crystal & space group & case & functional & result & measured \\
\hline
LaSiGe & No. 119 & 1 + 1 superlattice & PET-MAD-S 1.6 (machine-learned potential) & polycrystalline shear modulus in the Voigt-Reuss-Hill approximation 22.13 GPa; E$_{Hill}$ 59.57 GPa; highest Γ-point phonon frequency of the simulation cell 371.3 cm^-1; ν$_{VRH}$ 0.346; polycrystalline longitudinal sound velocity 3.986 km/s; speed of sound (shear waves, polycrystal) 1.935 km/s & - \\
4H-ZnS & No. 186 & started as P63mc & PET-OMAD-S (machine-learned potential) & polycrystalline shear modulus in the Voigt-Reuss-Hill approximation 34.27 GPa; E$_{Hill}$ 89.37 GPa; E − E$_{ZB}$ 1.04 meV per atom; ν$_{VRH}$ 0.304; polycrystalline longitudinal sound velocity 5.377 km/s; speed of sound (shear waves, polycrystal) 2.854 km/s & ZnS (phase not stated): shear modulus = 33 GPa (ceramic, 293 K, polycrystal average computed from measured single-crystal data), Young's modulus = 75 GPa (CVD material), Poisson's ratio = 0.28; ZnS (sphalerite, F-43m): longitudinal speed of sound = 5.31 km/s, transverse speed of sound = 2.56 km/s (mean value for mineral) \\
La$_{2}$ScGaO$_{6}$ & No. 123 & - & MACE-MPA-0 (machine-learned potential) & polycrystalline shear modulus in the Voigt-Reuss-Hill approximation 90.68 GPa; E$_{Hill}$ 231.1 GPa; elastic modulus C$_{11}$ 291.5 GPa; elastic modulus C$_{12}$ 125.0 GPa; elastic modulus C$_{13}$ 99.61 GPa; elastic modulus C$_{33}$ 304.2 GPa & - \\
hexagonal MgB$_{2}$ & - & - & PET-OMAD-S (machine-learned potential) & polycrystalline shear modulus in the Voigt-Reuss-Hill approximation 121.8 GPa; E$_{Hill}$ 288.7 GPa; elastic modulus C$_{11}$ 442.8 GPa; elastic modulus C$_{12}$ 77.42 GPa; elastic modulus C$_{13}$ 16.33 GPa; elastic modulus C$_{33}$ 305.4 GPa & shear modulus = 115.6 GPa (polycrystal, 295 K, resonant ultrasound spectroscopy), Young's modulus = 273.5 GPa (ceramic, resonant ultrasound spectroscopy) \\
ZrMoNb$_{2}$N$_{4}$ & No. 187 & - & PET-OMAD-S (machine-learned potential) & polycrystalline shear modulus in the Voigt-Reuss-Hill approximation 148.8 GPa; E$_{Hill}$ 380.7 GPa; elastic modulus C$_{11}$ 476.7 GPa; elastic modulus C$_{12}$ 191.5 GPa; elastic modulus C$_{13}$ 191.4 GPa; elastic modulus C$_{33}$ 487.6 GPa & - \\
Cs$_{3}$Br$_{2}$Cl & No. 164 & - & DFT-PBEsol & polycrystalline shear modulus in the Voigt-Reuss-Hill approximation 9.50 GPa; E$_{Hill}$ 23.94 GPa; highest Γ-point phonon frequency of the simulation cell 91.90 cm^-1; enthalpy of mixing ΔH$_{mix}$ from the Pm$\bar{3}$m end members CsCl and CsBr 5.867 meV per atom; ν$_{VRH}$ 0.260; polycrystalline longitudinal sound velocity 2.562 km/s & - \\
ordered Ga$_{0.5}$Al$_{0.5}$Sb & No. 115 & - & PET-OMAD-S (machine-learned potential) & polycrystalline shear modulus in the Voigt-Reuss-Hill approximation 27.56 GPa; E$_{Hill}$ 69.33 GPa; elastic modulus C$_{11}$ 89.86 GPa; elastic modulus C$_{12}$ 17.71 GPa; elastic modulus C$_{13}$ 35.46 GPa; elastic modulus C$_{33}$ 72.77 GPa & - \\
rock salt LiBr & - & - & DFT-r2SCAN & polycrystalline shear modulus in the Voigt-Reuss-Hill approximation 16.70 GPa; E$_{Hill}$ 41.35 GPa; elastic modulus C$_{11}$ 46.06 GPa; elastic modulus C$_{12}$ 16.43 GPa & shear modulus = 14.7 GPa (rock salt, 300 K, Hill average of single-crystal elastic constants, ultrasonic pulse), Young's modulus = 37.67 GPa (NaCl structure, polycrystal, 298 K, Voigt-Reuss-Hill average of single-crystal constants, from single-crystal elastic constants), C11 = 39.37 GPa (NaCl structure, single crystal, 298 K, adiabatic, ultrasonic), C12 = 18.8 GPa (rock salt, single crystal) \\
MoAs & No. 109 & - & PET-OMAD-S (machine-learned potential) & polycrystalline shear modulus in the Voigt-Reuss-Hill approximation 68.77 GPa; E$_{Hill}$ 184.0 GPa; elastic modulus C$_{11}$ 270.8 GPa; elastic modulus C$_{12}$ 178.4 GPa; elastic modulus C$_{13}$ 144.9 GPa; elastic modulus C$_{33}$ 236.5 GPa & - \\
chalcopyrite AgInS2 & I-42d & - & PET-OMAD-S (machine-learned potential) & polycrystalline shear modulus in the Voigt-Reuss-Hill approximation 15.39 GPa; E$_{Hill}$ 42.58 GPa; elastic modulus C$_{11}$ 73.40 GPa; elastic modulus C$_{12}$ 55.78 GPa; elastic modulus C$_{13}$ 54.72 GPa; elastic modulus C$_{33}$ 69.26 GPa & - \\
Ti$_{6}$BGaSi & No. 174 & - & PET-OMAD-S (machine-learned potential) & polycrystalline shear modulus in the Voigt-Reuss-Hill approximation 85.87 GPa; E$_{Hill}$ 211.8 GPa; highest Γ-point phonon frequency of the simulation cell 586.8 cm^-1; enthalpy of mixing ΔH$_{mix}$ from the P$\bar{6}$2m end members Ti$_{6}$BSi$_{2}$ and Ti$_{6}$BGa$_{2}$ -2.743 meV per atom; ν$_{VRH}$ 0.233; polycrystalline longitudinal sound velocity 7.019 km/s & - \\
cubic CsCdBr$_{3}$ & - & - & DFT-PBEsol & polycrystalline shear modulus in the Voigt-Reuss-Hill approximation 13.44 GPa; E$_{Hill}$ 35.03 GPa; elastic modulus C$_{11}$ 54.31 GPa; elastic modulus C$_{12}$ 17.21 GPa; elastic modulus C$_{44}$ 10.82 GPa & CsCdBr3 (P63/mmc): shear modulus = 4.5 GPa (G44 = G55, approximate) \\
BPS$_{4}$ & No. 82 & - & MACE-MPA-0 (machine-learned potential) & polycrystalline shear modulus in the Voigt-Reuss-Hill approximation 21.78 GPa; E$_{Hill}$ 54.15 GPa; elastic modulus C$_{11}$ 67.66 GPa; elastic modulus C$_{12}$ 6.39 GPa; elastic modulus C$_{13}$ 27.96 GPa; elastic modulus C$_{33}$ 57.70 GPa & - \\
V3W & Fm-3m & - & PET-OMAD-S (machine-learned potential) & polycrystalline shear modulus in the Voigt-Reuss-Hill approximation 30.77 GPa; E$_{Hill}$ 87.72 GPa; highest Γ-point phonon frequency of the simulation cell 293.5 cm^-1; alloy formation energy referenced to the Im$\bar{3}$m phases of vanadium and tungsten -51.30 meV per atom; ν$_{VRH}$ 0.425; polycrystalline longitudinal sound velocity 4.805 km/s & - \\
ordered In$_{0.5}$Al$_{0.5}$N & No. 166 & +2% biaxial strain in the (0001) plane & DFT-PBEsol & polycrystalline shear modulus in the Voigt-Reuss-Hill approximation 117.9 GPa; E$_{Hill}$ 292.0 GPa; elastic modulus C$_{11}$ 350.9 GPa; elastic modulus C$_{12}$ 114.7 GPa; elastic modulus C$_{13}$ 80.75 GPa & - \\
In2AlSb3 & P3m1 & - & DFT-PBEsol & polycrystalline shear modulus in the Voigt-Reuss-Hill approximation 23.15 GPa; E$_{Hill}$ 59.52 GPa; elastic modulus C$_{11}$ 81.25 GPa; elastic modulus C$_{12}$ 31.09 GPa; elastic modulus C$_{13}$ 26.08 GPa; elastic modulus C$_{33}$ 86.89 GPa & - \\